Crystal & Space group & Case & Theory & Remark & Result & experiment \\
\hline
K6CrP4 & P63mc, no. 186 & - & r2SCAN+rVV10 & - & electrons per atom (filled shells, K 3p) 6.0; band centre from the valence band top (filled shells, K 3p) -14.50 eV; electrons per atom (filled shells, Cr 3d) 5.1; band centre from the valence band top (filled shells, Cr 3d) -2.14 eV; electrons per atom (filled shells, P 3p) 4.3; band centre from the valence band top (filled shells, P 3p) -1.45 eV & - \\
MgMn2Cl6 & C2/m, no. 12 & - & r2SCAN+rVV10 & not the ground state & volume 22.4 Å³/atom & - \\
WONF & Pnma, no. 62 & - & r2SCAN+rVV10 & - & bulk modulus 61 GPa & - \\
CuSO4 & P-1, no. 2 & - & r²SCAN & - & electron density of states mass 13 m_e; effective density of conduction states at 300 K 1.2e+21 per cm³; distance to the next conduction band of its spin 0.00 eV; hole mass 2.7 m_e; hole density of states mass 2.6 m_e; effective density of valence states at 300 K 1.1e+20 per cm³ & - \\
CaFe3Al9 & C2/m & - & r²SCAN & - & plasma frequency 3.39 eV; rms Fermi velocity 4.44 ×10⁵ m/s; resistivity times mean free path 21.3 ×10⁻¹⁶ Ω m²; lowest plasma frequency 3.13 eV; highest plasma frequency 3.87 eV; resistivity times mean free path along best axis 16.0 ×10⁻¹⁶ Ω m² & - \\
RaCuScS3 & Cmcm, no. 63 & - & r²SCAN & - & electrons per atom (filled shells, Cu 3d) 9.7; band centre from the valence band top (filled shells, Cu 3d) -2.02 eV; electrons per atom (filled shells, Sc 3d) 1.7; electrons per atom (filled shells, S 3p) 5.1; band centre from the valence band top (filled shells, S 3p) -3.11 eV & - \\
Sr2Ag4BiSb3 & P-4m2, no. 115 & substitutional Pb impurity at the Sb site (PbSb) (4-fold site), 1/12 substitution & HSE06 & - & density of states within about 0.4 eV of the Fermi level 0.204 states/eV per atom & - \\
ZrTi2Ni9 & R3m, no. 160 & - & r²SCAN & - & reflectance (450 nm) 65 %; reflectance (550 nm) 66 %; reflectance (633 nm) 61 %; reflectance (650 nm) 61 % & - \\
In3AlAs2Sb2 & P3m1 & at 2 GPa & GAM & without LO-TO splitting & top optical phonon 323 cm-1 & - \\
Mg8Sn2Bi & C2/m, no. 12 & - & r²SCAN & - & interband ε2 (3 eV) 13; interband ε2 (5 eV) 2.4 & - \\
Ba3CrN3 & Cmcm & - & r²SCAN & - & states at the Fermi level 0.37 per eV per atom & - \\
V8C7 & P4332, no. 212 & - & r²SCAN & - & density 5.71 g/cm³; energy above competing phases 3 meV/atom; cohesive energy 6.68 eV/atom; states at Fermi level 0.52 per eV per atom & density = 5480 kg/m³ (cubic) \\
Y2CrO6 & I-42m & - & r²SCAN & signs depend on the cell's orientation & electrons' part of the Pockels coefficient (r63) 0.03 pm/V; electrons' part of the Pockels coefficient (r41) 0.03 pm/V & - \\
TmNiB4 (100) & Pbam, no. 55 & outermost layer B, subsurface TmNiB2, B, B and TmNiB & r²SCAN & - & outer atoms move out from slab middle (B) -0.28 Å & - \\
AgAlSeS & Cc & Se vacancy & r2SCAN with HSE06 band edges & - & emission width at 300 K (hole capture at charge -1) 0.32 eV & - \\
defect chalcopyrite ZnGa2Te4 & I-4, no. 82 & free holes & HSE06+SOC & - & highest power factor over relaxation time (300 K) 6.0 ×10¹⁰ W/(m K² s); highest power factor over relaxation time (600 K) 18 ×10¹⁰ W/(m K² s); highest power factor over relaxation time (900 K) 34 ×10¹⁰ W/(m K² s) & - \\
KSrCrO4 & Pnma & - & r2SCAN+U & - & Curie temperature 3.8 K; mean field temperature 5.2 K; Curie Weiss temperature 5.2 K; magnon bandwidth 6.0 meV; spin wave stiffness 12 meV Å²; exchange stiffness 0.05 pJ/m & - \\
C6H12Ga4O18P6 (10-1) & P-1, no. 2 & outermost layer a half layer of O, subsurface a half layer of H, a half layer of H, a half layer of O and CO & r2SCAN+rVV10 & - & outer atoms move out from slab middle (O) 0.01 Å & - \\
C18H30CoN8O10 & P-1, no. 2 & - & HSE06 & - & calculated least direct gap 3.60 eV & - \\
Na2MnSiSe4 & P-4, no. 81 & - & r²SCAN & - & hole mass (harmonic mean over directions) 1.717 m_e; largest spin moment on one atom 4.364 μB & - \\
HfTeSe4 & C2/m, no. 12 & two-dimensional crystal, 1-layer-thick film & PET-OMat-S+D3(BJ) (machine-learned potential) & - & cleavage energy 0.37 J/m2 & - \\
Ba2YTiO6 & Fm-3m, no. 225 & - & r²SCAN & - & net moment 0.10 μB/atom & - \\
Pt3In7 & Im-3m, no. 229 & free holes & HSE06+SOC & - & highest power factor over relaxation time (300 K) 0.012 ×10¹⁰ W/(m K² s) & - \\
TaRu3 & P-6m2 & - & PBEsol+SOC & - & superconducting gap 0.62 meV; gap spread 44 %; London penetration depth 42 nm; coherence length 97 nm; Sommerfeld coefficient with phonon enhancement 14 mJ/(K² mol of formula units); states of both spins at Fermi level 0.87 per eV per atom & - \\
MgIr2In2 & Immm & - & r²SCAN & - & permittivity at 633 nm (ε1) -3.9; permittivity at 633 nm (ε2) 18 & - \\
AuIn2Sn2Sb & R-3m & - & PET-OMAD-S (machine-learned potential) & - & volume 25.0 Å³/atom & - \\
half-Heusler TiNiSn & - & - & PET-OMat (a learned potential that was trained on PBE), at its own relaxed structure and not DFT's & - & volume 17.5 Å³/atom & volume = 17.44 Å³/atom (diffraction) \\
NdCoSi2 & Cmcm & - & r²SCAN & - & resistivity times mean free path along worst axis 36.8 ×10⁻¹⁶ Ω m² & - \\
Cs2KFeCl6 & Fm-3m & - & r2SCAN+U+rVV10 & - & energy above hull 4 meV/atom; density 3.17 g/cm³ & - \\
CdPb5S2Se4 & P1, no. 1 & constrained to the CdHg5S2Se4 lattice & revM11 & - & calculated smallest direct gap 4.990 eV & - \\
rock-salt SnTe & Fm-3m, no. 225 & - & HSE06 with spin-orbit coupling & - & band gap by HSE06 with spin-orbit coupling 0.07 eV; inversion energy by HSE06 (negative if inverted) -0.07 eV & - \\
Zr4TaN4 (001) & I4/m, no. 87 & 6.9 Å slab & rev-vdW-DF2 & doubtful: it includes the strain energy of another functional's geometry & surface energy 1.92 J/m2 & - \\